DFT results

When Rb3FeSe4 [C2] is calculated with HSE06, the calculated band gap is 1.81 eV.
When InSbGeTe4 [R3m] is calculated with rVV10 (remark: doubtful: the gap is so narrow that the bands may be crossed or inverted), the calculated band gap is 0.03 eV.
We ran B3LYP on r-BN [R3m] (at 3 GPa) and found that its calculated band gap is 5.67 eV. Experimentally, BN (3-layer polytype, R3m) at ambient pressure has an optical gap of 5.95 eV (8 K, micro-photoluminescence).
We ran HSE06 on BaCeO3 [Imma] and found that its calculated band gap is 4.12 eV. Experiment gives BaCeO3 (Pnma) an optical gap of 4.1 eV (at an unstated temperature, by optical absorption spectroscopy).
When Ca2Pt2Ga [Immm] is calculated with BEEF-vdW, the calculated band gap is 0.00 eV.
When CdZn4Se5 [I-4m2] is calculated with G0W0 with spin-orbit coupling, the calculated band gap is 2.32 eV. As measured, Cd0.2Zn0.8Se (alloy, zincblende, F-43m) has a band gap of 2.37 eV (film, 300 K, spectroscopic ellipsometry).
We ran r2SCAN+rVV10 on CsSrDyCl6 [P312] (remark: 4f levels left out) and found that its calculated band gap is 6.09 eV.
When Cs2Cd2Te2Se [C2/m] is calculated with HSE06, the calculated band gap is 2.27 eV.